When Cu3AsS4 (P-43m) (+2% [110] uniaxial strain, lateral dimensions fixed) is calculated with LAK, the calculated energy band gap is 0.0 eV. Experimentally, unstrained Cu3AsS4 (phase not stated) has a band gap of 1.24 eV (298 K).
When CsNdZnTe3 (Cmcm) is calculated with HSE06 (remark: 4f levels left out), the calculated energy band gap is 2.0 eV.
When Na3LuCl6 (R-3) is calculated with HSE06, the calculated energy band gap is 6.9 eV.
We ran LDA on a sheet of SnZnSe2 (+2.4% biaxial strain in its plane) and found that its calculated energy band gap is 0.9 eV.
When hydrodresserite (BaAl2(CO3)2(OH)4·3H2O) is calculated with HSE06, the calculated energy band gap is 7.4 eV.
When MgZrRhCu (F-43m) is calculated with r2SCAN, the calculated energy band gap is 0.0 eV.
We ran r2SCAN on Cu3Au2Zn8 (Cmmm) and found that its calculated energy band gap is 0.0 eV.
When HfTi2Pt4Sb4 (I-42m) is calculated with BEEF-vdW, the calculated energy band gap is 0.8 eV.
We ran r²SCAN+rVV10 on KZnGaCl4 (P2_1/m) and found that its calculated energy band gap is 4.2 eV.
When ZrV4W (F-43m) (at 6 GPa) is calculated with HISS, the calculated energy band gap is 0.0 eV.
We ran HSE06 on MgSnP2O7 (P2_1/c) and found that its calculated energy band gap is 4.8 eV.
We ran revTPSS on RuAl2 (I4/mmm) and found that its calculated energy band gap is 0.0 eV. Experimentally, RuAl2 (Fddd) has a band gap of 0.3 eV (polycrystal, 95% dense, Arrhenius fit of resistivity above 500 K).
We ran HSE06 on Nb7Ge (Pm-3) and found that its calculated energy band gap is 0.0 eV.
We ran LDA on the AgSnBi(110) surface (I4mm) (11.9 Å thick layer) and found that its calculated energy band gap is 0.0 eV.
We ran HSE06 on AlCrSe3 (Cmc2_1) and found that its calculated energy band gap is 1.2 eV.
When Cs2Ce2SnSe6 (C2/m) is calculated with HSE06, the calculated energy band gap is 1.1 eV.